r2SCAN meta-GGA run on Mg4PdBi (C2/c, no. 15) finished: energy above hull = 68 meV/atom, cohesive energy = 2.54 eV/atom, states at Fermi level = 0.32 per eV per atom, unenhanced Sommerfeld coefficient = 4.56 mJ/(mol K²), density = 4.98 g/cm³, formation energy with spin-orbit coupling = -0.328 eV/atom
r2SCAN meta-GGA run on Rh4SiAs3 (Pm, no. 6) finished: energy above hull = 30 meV/atom, cohesive energy = 5.00 eV/atom, states at Fermi level = 0.36 per eV per atom, unenhanced Sommerfeld coefficient = 6.88 mJ/(mol K²), density = 9.11 g/cm³
PBEsol+DMFT run on PdPt3Ge2 (Pmc21) finished: electronic heat capacity coefficient γ = 2.838 mJ/(mol K²)
r²SCAN, harmonic, at constant volume run on Ca5Pd7O12 (Pmma) finished: harmonic heat capacity at 298 K by r2SCAN = 485 J/(mol K)
r2SCAN meta-GGA run on hexagonal Ta2N (P-31m, no. 162) finished: volume at 300 K = 13.37 Å³/atom, density at 300 K = 15.56 g/cm³, static bulk modulus = 301 GPa, bulk modulus at 0 K = 296 GPa, bulk modulus at 300 K = 294 GPa, heat capacity at constant pressure at 300 K = 62.4 J/(mol K) [measured: Ta2N (P63/mmc): heat capacity 67.8 J/(mol K) (300 K, bulk material); Ta2N (hexagonal, P63/mmc): density 15.86 g/cm³ (theoretical (X-ray) density); Ta2N (phase not stated): bulk modulus 360 GPa]
r2SCAN meta-GGA run on Sc2HfCo5B2 (P4/mbm, no. 127) finished: energy above hull = 36 meV/atom, cohesive energy = 5.49 eV/atom, states at Fermi level = 0.21 per eV per atom, unenhanced Sommerfeld coefficient = 4.9 mJ/(mol K²), density = 8.11 g/cm³, formation energy with spin-orbit coupling = -0.453 eV/atom
r2SCAN meta-GGA run on BaRhPt2Ga4 (R-3m, no. 166) finished: energy above hull = 82 meV/atom, cohesive energy = 4.49 eV/atom, states at Fermi level = 0.55 per eV per atom, unenhanced Sommerfeld coefficient = 10.48 mJ/(mol K²), density = 9.84 g/cm³, formation energy with spin-orbit coupling = -0.705 eV/atom
r2SCAN meta-GGA run on NdAl2Ge2 (P-3m1) finished: energy above hull = 0.0 meV/atom, states at Fermi level = 0.31 per eV per atom, unenhanced Sommerfeld coefficient = 3.70 mJ/(mol K²), density = 5.25 g/cm³
PBEsol+DMFT run on Ba2Mo2PO5 (P4/mmm) finished: electronic heat capacity coefficient γ = 9.67 mJ/(mol K²)
PBEsol+DMFT run on ScPdCu3Ni (R3m, no. 160), +0.5% biaxial strain in the (0001) plane finished: electronic heat capacity coefficient γ = 5.652 mJ/(mol K²)
r2SCAN meta-GGA run on IrWO6 (P21/c, no. 14) finished: isochoric heat capacity (50 K) = 20.0 J/(mol K), isochoric heat capacity (100 K) = 56.8 J/(mol K), isochoric heat capacity (200 K) = 114.4 J/(mol K), isochoric heat capacity (298 K) = 146.4 J/(mol K), isochoric heat capacity (600 K) = 181.6 J/(mol K), isochoric heat capacity (1000 K) = 192.8 J/(mol K)
r2SCAN meta-GGA run on SrPd2As2 (Fmmm, no. 69) finished: mean linear thermal expansion coefficient at 300 K = 17.51 10⁻⁶/K, mean Grüneisen parameter at 300 K = 2.302, heat capacity at constant pressure at 300 K = 126.75 J/(mol K), entropy at 298.15 K = 211.70 J/(mol K) [measured: SrPd2As2 (I4/mmm): heat capacity 124 J/(mol K) (300 K, relaxation calorimetry)]